First-principles data

Sn3GeS4Se4 (P222) by HSE06+D3(BJ) -> theoretical bandgap energy 2.5 eV
LaCuPH (P4/nmm) by HSE06 hybrid DFT -> theoretical bandgap energy 0.0 eV
Ga2Al2Te3Se3 (P1) by DFT (PBEsol) -> theoretical bandgap energy 0.5 eV
Ir4CuNi3 (Amm2) by TM -> theoretical bandgap energy 0.0 eV
Co2Ta9Se6 (P-62m) by HSE06 hybrid DFT -> theoretical bandgap energy 0.0 eV
CaMgMo2N4 (P21/m) by r2SCAN meta-GGA -> theoretical bandgap energy 0.0 eV
Ba4Zr3TiO12 (I4mm) by HSE06 hybrid DFT -> theoretical bandgap energy 4.2 eV
Ca2NbWO6 (P2_1/c) by HSE06 hybrid DFT -> theoretical bandgap energy 1.1 eV
Na2CaOsO6 (P2_1/c) by HSE06 hybrid DFT -> theoretical bandgap energy 2.2 eV
TiNi6Ge (P4/mmm) by r2SCAN+rVV10 -> theoretical bandgap energy 0.0 eV
Sr2Pt4BiSb3 (P-4m2) by HSE06 hybrid DFT -> theoretical bandgap energy 0.0 eV
Ba2Y2S5 (Ima2) by BLYP -> theoretical bandgap energy 1.9 eV
La6CoBr10 (P-1) by r2SCAN+rVV10 -> theoretical bandgap energy 0.5 eV
ordered Hg0.5Cd0.5Te (P3_221) by HSE06+D3 -> theoretical bandgap energy 1.3 eV
Y3PdO6 (R-3) by HSE06 hybrid DFT -> theoretical bandgap energy 2.5 eV
BaSb2O6 (P4/mmm), -1% biaxial strain in the (001) plane by HSE06 hybrid DFT (remark: doubtful) -> theoretical bandgap energy 0.9 eV
Cs3RbMn2Cl8 (P-3m1) by HSE06 hybrid DFT -> theoretical bandgap energy 5.3 eV
SrCuCl4 (I4/mcm) by HSEsol (remark: not the ground state) -> theoretical bandgap energy 2.2 eV
NaHg2GaS4 (I-42m) by HSE06 hybrid DFT -> theoretical bandgap energy 1.8 eV
Mo8Ru (I4/mmm), (110) slab, t_film = 6.6 Å by HSE06 hybrid DFT -> theoretical bandgap energy 0.0 eV
GdDySe2I2 (Pmm2) by r2SCAN+rVV10 (remark: 4f levels left out) -> theoretical bandgap energy 2.5 eV
KYIn2I5Cl (P1) by TASK -> theoretical bandgap energy 4.0 eV
LuPuSe2 (R-3m) by r2SCAN meta-GGA -> theoretical bandgap energy 0.0 eV
Ba2CaCu2ZnO6 (P4/mmm) by HSE06 hybrid DFT -> theoretical bandgap energy 2.2 eV
AgCdInF6 (P4_2nm) by HSE06 hybrid DFT -> theoretical bandgap energy 3.0 eV
YBiO3 (Pnma) by GW (G0W0@r2SCAN) -> theoretical bandgap energy 4.4 eV; vs measured: YBiO3 (defective fluorite-type cubic, Fm-3m): smallest direct gap = 3.6 eV (film, spectroscopic ellipsometry and optical transmission)
HfRuTaO7 (P2_1/c) by r2SCAN+rVV10 -> theoretical bandgap energy 0.3 eV
Sr2TeBr2 (P-3m1) by HSE06+D3(BJ) -> theoretical bandgap energy 3.7 eV
orthorhombic I by evGW0@r2SCAN -> theoretical bandgap energy 2.6 eV; vs measured: band gap = 1.3 eV
Ca(O2)2 (P2/m) by r2SCAN+rVV10 -> theoretical bandgap energy 0.9 eV
KCu3S2 (C2/m) by HSE06 hybrid DFT -> theoretical bandgap energy 1.5 eV; vs measured: band gap = 1.46 eV (powder, UV-vis absorption)
Ag5MgBeAl5Te12 (C2) by HSEsol -> theoretical bandgap energy 2.2 eV